Values from experiment

compound & method & cell volume [Å³] \\
\hline
PbSb4Te7 (trigonal, P-3m1, 12 atoms per cell) & experiment & 386 \\
PH12C6SN3 (R3m, hexagonal axes, Z = 3, diffraction) & experiment & 622 \\
Cs2NaAmCl6 (Fm-3m, 40 atoms per cell, X-ray diffraction) & experiment & 1280 \\
UAl3 (AuCu3-type cubic, Pm-3m, 4 atoms per cell, quoted from earlier work) & experiment & 78 \\
Dy3CuGeSe7 (P63, 24 atoms per cell, 153 K, diffraction) & experiment & 549 \\
BaPuO3 (cubic, Pm-3m, 5 atoms per cell) & experiment & 83 \\
Fe2Si (hexagonal, P-3m1, Z = 2) & experiment & 72 \\
Ca2MgSi2O7 (P-421m, Z = 2, diffraction) & experiment & 299 \\
ZnAl2O4 (spinel, Fd-3m, 56 atoms per cell) & experiment & 531 \\